First-principles data

Within HSE06, Rb$_{2}$LiInBr$_{6}$ in Fm-3m, cubic is found to have a calculated least direct gap of 2.86 eV and a calculated band gap with spin-orbit coupling of 2.76 eV.
A F$_\text{O}$ center in ScNbO$_{4}$ (scandium niobate) in Pnc2, orthorhombic (Wyckoff site 4c, atomic coordinates 0.19, 0.21, 0.29) was studied in r²SCAN with HSE06 band edges (remark: further charges may be stable), where its emission width at 300 K (hole capture at charge 0) equals 0.66 eV.
Within HSE06, Cu$_{4}$Ti$_{11}$S$_{24}$ in R-3, rhombohedral is found to have a calculated least direct gap of 0.74 eV, a density of 3.53 g/cm³ and an energy above competing phases of 49 meV/atom.
Within r²SCAN+rVV10, LaHfSbO$_{5}$ in C2/m, monoclinic is found to have a net moment of 0.00 μB/atom.
Ag5In2 in C2/c was studied in r2SCAN, where its electrons per atom (filled shells, Ag 4d) equals 9.8, its band centre from the Fermi level (filled shells, Ag 4d) equals -4.99 eV, its electrons per atom (filled shells, In 5s) equals 1.3, its band centre from the Fermi level (filled shells, In 5s) equals -5.69 eV, its electrons per atom (filled shells, In 5p) equals 2.4 and its band centre from the Fermi level (filled shells, In 5p) equals -3.60 eV.
The 237Np Mössbauer effect in K$_{3}$Pb$_{2}$NpS$_{6}$ in C2/m, monoclinic was studied in r²SCAN+rVV10, where its isomer shift against NpAl2 (Np) equals -19 mm/s.
Within r²SCAN with spin–orbit coupling, valence-band holes in LaBiOSe$_{2}$ in P4/nmm, tetragonal (remark: The undoped crystal's own electrons and holes change the coefficient by 10 μV/K or more up to 10¹⁹ per cm³ at 600 K and up to 10²⁰ at 900 K, and the second set's often at heavier doping and lower temperature too. Those values, of which some even have their sign reversed, hang on the gap, and on giving electrons and holes the same relaxation time. r2SCAN usually makes a gap too narrow. HSE06 gives these bands a gap of 0.44 eV) is found to have a highest power factor over relaxation time (with a coefficient of at least 100 microvolt per K, 600 K) of 31 ×10¹⁰ W/(m K² s).
Within r2SCAN, Sc2CuAs2 in P63/mmc is found to have an elastic constant (C11) of 200 GPa, an elastic constant (C12) of 87.9 GPa, an elastic constant (C13) of 59.5 GPa, an elastic constant (C33) of 131 GPa and an elastic constant (C44) of 63.6 GPa.
Within r2SCAN, ordered ScAs$_{0.8}$P$_{0.2}$ in I4/m, tetragonal is found to have a shear modulus of 62.3 GPa, a Young's modulus of 153 GPa, a Poisson ratio of 0.23, a density of 4.57 g/cm³, a hydrostatic bulk modulus of 93.9 GPa and a universal anisotropy index of 0.36.
Ca$_{2}$PdGa$_{12}$ in P4/mmm, tetragonal was studied in r2SCAN, where its mean interband ε2 from 800 to 2500 nm equals 36.
Within r2SCAN, SmBi$_{2}$O$_{4}$Br in P4/mmm, tetragonal (temperature: 300 K) is found to have a frequency below which heat is carried (50%) of 54 cm-1 and a frequency below which heat is carried (90%) of 263 cm-1.
TiTa$_{6}$C$_{3}$S$_{6}$ in C2/m, monoclinic was studied in r2SCAN, where its resistivity times mean free path along worst axis equals 85.0 ×10⁻¹⁶ Ω m² and its spin polarisation of current equals -51 %.
Eu$_{2}$CuTe$_{4}$ in P-4m2, tetragonal was studied in r²SCAN+rVV10, where its states at Fermi level with spin-orbit coupling equals 0.80 per eV per atom.
Measurements on FePO4 (Pnma) find a Néel temperature of 114 K (η (heterosite), magnetic susceptibility). Measurements on FePO4 (trigonal, P3121) find a Curie-Weiss temperature of -60 K. olivine iron phosphate in Pnma, orthorhombic was studied in r²SCAN+U, where its Neel temperature equals 102 K, its mean field temperature equals 125 K, its Curie Weiss temperature equals -121 K, its magnon bandwidth equals 13 meV and its fastest magnon speed equals 6.3 km/s.
Within r²SCAN+rVV10, La3CuGeSe7 in P63 (at 600 K) is found to have a frequency below which heat is carried in 100 nm grains (50%) of 35 cm-1 and a frequency below which heat is carried in 100 nm grains (90%) of 85 cm-1.
LaTiRh in P4/nmm, tetragonal was studied in r2SCAN, where its interband ε2 (3 eV) equals 15 and its interband ε2 (5 eV) equals 8.7.
Within r2SCAN, Ca$_{2}$NCl (calcium nitride chloride) in R-3m, rhombohedral (temperature: 300 K) is found to have a cubic forces at classical thermal displacements percent of harmonic of 16, a four phonon percent of heat carrying phonons scattering of 11 and a tunnelling percent of conductivity of 2.
Within revM06, CuAu-ordered Ga$_{0.5}$Al$_{0.5}$As is found to have a calculated band gap of 3.29 eV.
Within r2SCAN, BaCuZnGe$_{2}$ in I-4m2, tetragonal is found to have an electrons per atom (filled shells, Ge 4s) of 1.6, a band centre from the Fermi level (filled shells, Ge 4s) of -8.43 eV, an electrons per atom (filled shells, Ge 4p) of 3.6 and a band centre from the Fermi level (filled shells, Ge 4p) of -2.57 eV.
Within r²SCAN+rVV10, Mg$_{2}$AsI in R-3m, rhombohedral is found to have a nearest neighbours (Mg–As) of 2.65 Å and a nearest neighbours (Mg–I) of 3.24 Å.
Within r2SCAN, Ba$_{3}$Au$_{4}$Ga$_{4}$ in Immm, orthorhombic is found to have an energy of formation of -0.66 eV/atom.
Within r2SCAN, CaNi$_{4}$SbP$_{2}$ in P4/mmm, tetragonal is found to have a plasma frequency of 4.42 eV, a rms Fermi velocity of 4.18 ×10⁵ m/s, a resistivity times mean free path of 11.0 ×10⁻¹⁶ Ω m², a lowest plasma frequency of 4.30 eV, a highest plasma frequency of 4.47 eV and a resistivity times mean free path along best axis of 10.6 ×10⁻¹⁶ Ω m².
When Na2Ti3O7 (P21/m) is measured, the volume is 12.16 Å³/atom (diffraction). Within r²SCANh, Na2Ti3O7 in P21/m is found to have a volume of 12.0 Å³/atom.
CrAu4Zn3 in R-3m was studied in r2SCAN, where its log moment slope with log volume equals 0.36 and its hydrostatic bulk modulus equals 128 GPa.
Within PBEsol, NiCo$_{2}$Ga$_{3}$ in P4/mmm, tetragonal is found to have a reflectance at 589 nm of 47.18 %, a refractive index at 589 nm of 2.491, an extinction coefficient at 589 nm of 2.584, a refractive index at 193 nm of 2.067 and an extinction coefficient at 193 nm of 3.020.
Within r2SCAN, Ti$_{4}$NiN$_{2}$ in Cmcm, orthorhombic is found to have a shear modulus of 131 GPa, a Young's modulus of 328 GPa, a Poisson ratio of 0.25, a density of 5.61 g/cm³, a hydrostatic bulk modulus of 217 GPa and a universal anisotropy index of 0.07.
Within r2SCAN, CeGa4 in Imma is found to have a density of 7.05 g/cm³, an energy above competing phases of 41 meV/atom, a cohesive energy of 3.53 eV/atom and a states at Fermi level of 0.43 per eV per atom.
Bi$_{2}$MgRuO$_{6}$ in P2$_{1}$/c, monoclinic was studied in r2SCAN, where its energy of formation equals -1.57 eV/atom.
Mg$_{5}$VO$_{6}$ in C2/m, monoclinic (temperature: 300 K) was studied in r²SCAN+U, where its cubic forces at classical thermal displacements percent of harmonic equals 13 and its four phonon percent of heat carrying phonons scattering equals 6.
Dy$_{3}$PbC in Pm-3m, cubic was studied in r2SCAN, where its shear modulus equals 64.4 GPa, its Young's modulus equals 154 GPa, its Poisson ratio equals 0.20, its density equals 10 g/cm³, its hydrostatic bulk modulus equals 85.5 GPa and its universal anisotropy index equals 0.09.
Within r2SCAN, TaIr$_{2}$Pd in P4/mmm, tetragonal is found to have an electrons per atom (filled shells, Ta 5d) of 3.8, a band centre from the Fermi level (filled shells, Ta 5d) of -3.93 eV, an electrons per atom (filled shells, Ir 5d) of 7.9, a band centre from the Fermi level (filled shells, Ir 5d) of -3.49 eV, an electrons per atom (filled shells, Pd 4d) of 9.1 and a band centre from the Fermi level (filled shells, Pd 4d) of -4.25 eV.
Within r2SCAN, BaZnF4 in Cmc21 is found to have a density of 5.21 g/cm³, an energy above competing phases of 2 meV/atom and a cohesive energy of 4.58 eV/atom.